Computed values

orthorhombic Sc3TaCo4 (#47); r2SCAN meta-GGA; plasma energy 3.61 eV; root mean square (RMS) electron velocity on the Fermi surface 4.86 ×10⁵ m/s; λ × ρ0 19.2 ×10⁻¹⁶ Ω m²; plasma frequency along the direction where it is lowest 2.78 eV; plasma frequency along the direction where it is highest 4.24 eV; ρ × λ (best axis) 15.0 ×10⁻¹⁶ Ω m²
rhombohedral Na2Mg3Cl8 (#166); r2SCAN meta-GGA; magnitude of CQ(Mg) 1.63 MHz; highest ν_NQR(Mg) 0.464 MHz
hexagonal LiSrP (#194), neutral P self-interstitial, 24-atom cell, from the pure elements; MACE-MPA-0 (machine-learned potential); ΔEf 0.8 eV
cubic La12Ni6Si (#204); r2SCAN meta-GGA; absorption cross section per unit volume of a small sphere in water from 400 to 700 nm 18 μm²/μm³; absorption cross section per unit volume of a small sphere in water from 700 to 1350 nm 4.8 μm²/μm³
triclinic Pt3Se6S2 (#1); DFT (PBEsol); S-wave velocity of the polycrystalline material 2.152 km/s; Debye temperature from elastic constants 265.4 K
orthorhombic Sr28In11 (#44); r2SCAN meta-GGA; plasma energy 0.81 eV; root mean square (RMS) electron velocity on the Fermi surface 2.13 ×10⁵ m/s; λ × ρ0 178 ×10⁻¹⁶ Ω m²; plasma frequency along the direction where it is lowest 0.30 eV; plasma frequency along the direction where it is highest 1.08 eV; ρ × λ (best axis) 114 ×10⁻¹⁶ Ω m²
rhombohedral NaCu3Te2 (#166), electrons; HSE06 with spin–orbit coupling; maximum power factor divided by relaxation time at 300 K with a Seebeck coefficient magnitude of at least 100 μV/K 1.4 ×10¹⁰ W/(m K² s); maximum power factor divided by relaxation time at 600 K with a Seebeck coefficient magnitude of at least 100 μV/K 33 ×10¹⁰ W/(m K² s)
yttrium ruthenate pyrochlore(311), terminated by O over 0.5 O (out of 2 O), Y2Ru (out of Y3Ru) and 2 O, from the bulk band edges; r2SCAN meta-GGA; surface ionization energy 5.0 eV
V5Cr4Co (P4/mmm); r2SCAN meta-GGA; cobalt site moment -1.21 μ_B
amorphous Si53Mg24B23 oxynitride with 15% N; r2SCAN meta-GGA (remark: a learned potential made the glass); dielectric constant κ (static) 5.346
Mo4Cr (I4/m); r2SCAN with spin–orbit coupling; MAE per unit volume -0.31 MJ/m³; magnetic anisotropy ΔE -0.15 meV per magnetic atom
rhombohedral Bi2TeS2 (#160), electrons; r2SCAN with spin–orbit coupling (remark: The undoped crystal's own electrons and holes change the coefficient by 10 μV/K or more up to 10¹⁹ per cm³ at 600 K and up to 10¹⁹ at 900 K, and the second set's often at heavier doping and lower temperature too. Those values hang on the gap, and on giving electrons and holes the same relaxation time. r2SCAN usually makes a gap too narrow. HSE06 gives these bands a gap of 0.31 eV); largest ratio of power factor to scattering time at 300 K 2.2 ×10¹⁰ W/(m K² s); largest ratio of power factor to scattering time at 600 K 7.0 ×10¹⁰ W/(m K² s); largest ratio of power factor to scattering time at 900 K 13 ×10¹⁰ W/(m K² s)
tetragonal SrRhPdGe2 (#119); r2SCAN meta-GGA; cell volume per atom 19 Å³ per atom
filled skutterudite EuRu4P12; r2SCAN meta-GGA; plasma energy 1.40 eV; root mean square (RMS) electron velocity on the Fermi surface 2.51 ×10⁵ m/s; λ × ρ0 85.8 ×10⁻¹⁶ Ω m²; current spin polarisation P -44 %
orthorhombic RaPdO2 (#63); r2SCAN meta-GGA; dNN(Pd–O) 2.05 Å; dNN(Ra–O) 2.77 Å
Cs5OCl2F (Cmc21); r2SCAN+rVV10; conduction-band effective mass 0.43 m_0
half-Heusler ZrCoBi; r2SCAN meta-GGA; Kurtz–Perry effective second-harmonic generation coefficient dKP 41.5 pm/V; d_max for E(2ω) ∥ E(ω) 56.7 pm/V; refractive index (RI) 4.317; Miller's rule coefficient Δ 0.008 pm/V
monoclinic La2NiTiO6 (#14); DFT (PBEsol) (remark: without LO-TO splitting); highest optical phonon frequency at Γ 686 1/cm
tetragonal WAl (#129); r2SCAN meta-GGA; density 11.46 g/cc; energy relative to competing phases 259 meV per atom; E_coh per atom 5.66 eV/atom; D(EF) 0.55 per eV per atom
monoclinic Mg2Rh3Al5 (#15); r2SCAN meta-GGA; CIELAB lightness L* 78; CIE a* 1; CIELAB yellow-blue coordinate b* 5; C*ab 5
orthorhombic BiTi8O7(010)/layered hexagonal MgMoN2(0001); r2SCAN+rVV10; shortest interfacial contact distance 1.99 Å; dipole-induced potential shift at the interface 0.88 eV
3R-MoSe2 (R3m), +1% uniaxial strain along [0001]; r2SCAN+D3(BJ); calculated band gap 1.0 eV [experiment: MoSe2 (3-layer polytype, R3m): optical gap = 1.51 eV (nanostructure, 2 layers, photoluminescence)]
hexagonal CaNi6Sb4 (#187); r2SCAN meta-GGA; Ca-site Vzz -1.29 ×10²¹ V/m²; asymmetry parameter η of the Ca EFG tensor 0.00; magnitude of CQ(Ca) 1.27 MHz; highest ν_NQR(Ca) 0.273 MHz
tetragonal Fr2YbCl4 (#139); r2SCAN+rVV10; energy above hull (E_hull) 7 meV per atom; density 5.06 g/cc; formation energy E_f calculated with spin–orbit coupling (SOC) -2.479 eV/atom
trigonal InAlRuO6 (#163), at 300 K; r2SCAN meta-GGA (remark: metallic, and in good metals electrons carry most of the heat; the lattice part leaves out scattering by electrons, so may be too high); lattice thermal conductivity 9.5 W m⁻¹ K⁻¹; κ_lat without phonon-isotope scattering 9.5 W m⁻¹ K⁻¹; lattice thermal conductivity including grain-boundary scattering (100 nm grains) 5.9 W m⁻¹ K⁻¹; thermal diffusivity of the lattice 3.4 mm²/s; isochoric heat capacity per unit volume 2.80 MJ/(m³ K); heat-capacity-weighted mean anharmonic linewidth relative to frequency (%) 1.4
rhombohedral CrAlF6 (#148); DFT (PBEsol) (remark: without LO-TO splitting); highest optical phonon frequency at Γ 668 1/cm
monoclinic Pt3InGa2 (#11); r2SCAN meta-GGA; ΔHf -0.6 eV/atom
rhombohedral InAlO3 (#161), -3% biaxial strain in the (10-10) plane, other dimensions held; HSEsol; calculated lowest direct bandgap 4.248 eV
DyNbO4 (I41/a); r2SCAN meta-GGA (remark: without LO-TO splitting); highest optical phonon frequency at Γ 803 1/cm
cubic Cs2NaLuH6 (#225); an estimate of Ce³⁺'s light (PBEsol ΔSCF and a learned potential's force constants, scaled to measurement); predicted energy of the 5d–4f luminescence of Ce³⁺ 2.18 eV
monoclinic CaCo2Si4O12 (#5); r2SCAN+U; energy above hull (E_hull) 73 meV per atom; density 3.61 g/cc
Cd2HgZn2S5 (R3m); PET-OMAD-S+D3(BJ) (machine-learned potential); wavenumber of the lowest-lying optical phonon at the Brillouin zone centre (negative if imaginary) 23.94 1/cm; directionally averaged lattice thermal conductivity κL at 300 K 2.196 W m⁻¹ K⁻¹; phonon thermal conductivity perpendicular to the c-axis at 300 K 2.927 W m⁻¹ K⁻¹; lattice thermal conductivity parallel to c (300 K) 0.733 W m⁻¹ K⁻¹; isotopically pure lattice thermal conductivity κ_pure at 300 K, averaged over x, y and z 2.265 W m⁻¹ K⁻¹